Simulation summary

SrSnOTe [Pnma, no. 62], hole transport
functional: r²SCAN + SOC
peak relaxation-time-normalized power factor at 300 K: 5.1 ×10¹⁰ W/(m K² s)
peak relaxation-time-normalized power factor at 600 K: 14 ×10¹⁰ W/(m K² s)
peak relaxation-time-normalized power factor at 900 K: 25 ×10¹⁰ W/(m K² s)

BiMnTeO6 [P2_1/c, no. 14]
functional: r²SCAN+U
magnetization M: 0.0 Bohr magnetons per atom

intermetallic Ca9In4 (1 0 1) [I4/m, no. 87], 9.8 Å film
functional: r²SCAN
surface energy per unit area: 0.6 J/m2

strontium aluminum fluoride SrAlF6 [R-3m, no. 166]
functional: r²SCAN
worst-axis ρ0λ: 156 ×10⁻¹⁶ Ω m²
transport spin polarisation: -100 %

Zr-doped La2O3 glass (10 cation % Zr)
functional: r²SCAN+rVV10
remark: a learned potential made the glass; this method failed its lab check; its conductivities tend to be low
Allen–Feldman thermal conductivity κAF at T = 100 K: 0.425 W/(m K)
Allen–Feldman thermal conductivity κAF at T = 150 K: 0.548 W/(m K)
Allen–Feldman thermal conductivity κAF at T = 200 K: 0.623 W/(m K)
Allen–Feldman thermal conductivity κAF at T = 250 K: 0.671 W/(m K)
Allen–Feldman thermal conductivity κAF at T = 400 K: 0.737 W/(m K)
Allen–Feldman thermal conductivity κAF at T = 500 K: 0.755 W/(m K)

Rb5OIBr2 [Immm]
functional: r²SCAN+rVV10
single-crystal elastic constant C44: 10.6 GPa
single-crystal elastic constant C55: 4.0 GPa
single-crystal elastic constant C66: 5.0 GPa

barium bismuth indium selenide Ba2BiInSe5 [Cmc2_1, no. 36]
functional: HSE06 + SOC
undoped thermopower S at 900 K with relaxation time inversely proportional to the DOS: -380 μV/K

La3NiFeS7 [P63]
functional: r²SCAN
magnetization M: 0.0 Bohr magnetons per atom

CaGa2As2 [R-3m]
functional: r²SCAN
average phonon frequency: 161 1/cm
Debye characteristic temperature from the first moment of the phonon spectrum: 309 K
max. phononic bandgap width: 31 1/cm
zero-point energy: 30.0 meV atom⁻¹
specific heat cv at 298 K: 0.358 kJ/(kg K)

Ca3InAs2N [Immm, no. 71]
functional: r²SCAN
partial DOS of Ca 3d states at EF per eV and Ca atom: 0.001
partial DOS of In 5s states at EF per eV and In atom: 0.00
partial DOS of In 5p states at EF per eV and In atom: 0.00
partial DOS of As 4s states at EF per eV and As atom: 0.00
partial DOS of As 4p states at EF per eV and As atom: 0.013
partial DOS of N 2p states at EF per eV and N atom: 0.005

Rb5CuSbAs [R3m, no. 160], on the lattice of Cs5CuSbAs
functional: optPBE-vdW
calculated direct band gap: 0.367 eV

barium praseodymium scandium oxide BaPr2Sc2O7 [P4_2/mnm, no. 136], N_O, site 8j at 0.31 0.31 0.29
functional: DD-RSH-CAM
remark: 4f levels left out
E(+3/+2) - E_VBM: 2.05 eV
E_CBM - E(+3/+2): 4.35 eV
E(0/−1) - E_VBM: 3.04 eV
E_CBM - E(0/−1): 3.36 eV

intermetallic Mo2WAl [P4/mmm, no. 123]
functional: LAK
DOS within ~0.4 eV of EF: 0.763 states/eV per atom

intermetallic SrPdPtGa2 [P4/nmm, no. 129]
functional: r²SCAN
remark: metallic, and in good metals electrons carry most of the heat
bulk/shear modulus ratio: 4.29
P-wave velocity VP: 3.82 km s⁻¹
shear wave velocity: 1.61 km s⁻¹
average sound velocity: 1.82 km s⁻¹
T_Debye: 201 K
amorphous limit of the lattice thermal conductivity: 0.54 W/(m K)

intermetallic Co4Pt5 [I4/mmm, no. 139]
functional: r²SCAN
net magnetization: 0.90 T
electron spin polarisation at εF: -39 %

intermetallic MoAl5 [P6_322, no. 182], Ti_Al (site 3 of 3), 1 in 30
functional: r²SCAN+SOC
remark: doubtful: it includes the strain energy of another functional's geometry
substitutional energy: -0.1 eV

intermetallic Sr2PdAg3Ga4 [P-4m2, no. 115]
functional: r²SCAN
imaginary part of the interband dielectric function at 0.5 eV: 68
imaginary part of the interband dielectric function at 0.75 eV: 51
imaginary part of the interband dielectric function at 1 eV: 39
imaginary part of the interband dielectric function at 1.25 eV: 31
imaginary part of the interband dielectric function at 1.5 eV: 21
imaginary part of the interband dielectric function at 2 eV: 10

intermetallic Zr2Ru3Al [P4/mmm, no. 123]
functional: r²SCAN
partial DOS of Zr 4d states at EF per eV and Zr atom: 0.21
partial DOS of Ru 4d states at EF per eV and Ru atom: 0.24
partial DOS of Al 3p states at EF per eV and Al atom: 0.20

scandium protactinium telluride ScPaTe4 [P2/m, no. 10]
functional: r²SCAN+rVV10
band center ε_5s − E_VBM of occupied Te states: -10.20 eV
Te 5p orbital occupancy per atom: 4.3
band center ε_5p − E_VBM of occupied Te states: -1.81 eV

scandium vanadium palladium antimonide ScV2Pd4Sb4 [I-42m, no. 121]
functional: r²SCAN
shear modulus: 30 GPa
modulus of elasticity: 82 GPa

V3Ti/amorphous ZrO2 gate stack
functional: r²SCAN with HSE06 band edges
remark: a learned potential made the glass; doubtful
p-type Schottky barrier: 4.05 eV

intermetallic Nb3Mo [Fm-3m, no. 225]
functional: r²SCAN
V/N: 17 Å³ per atom

hexagonal diamond elemental silicon [P6_3/mmc, no. 194], +1% biaxial strain in the (11-20) plane
functional: GW (G₀W₀@r²SCAN)
calculated energy gap: 1.0 eV
experiment: unstrained Si (4-layer polytype, P63/mmc): band gap = 1.2 eV (optical transmission)

BaGa2Ge2O8 [P2_1/c, no. 14], at 300 K
functional: r²SCAN
median mean free path of heat carriers: 45 nm
thermal-conductivity-weighted median phonon group velocity: 2.2 km s⁻¹
median heat-carrier lifetime: 16 ps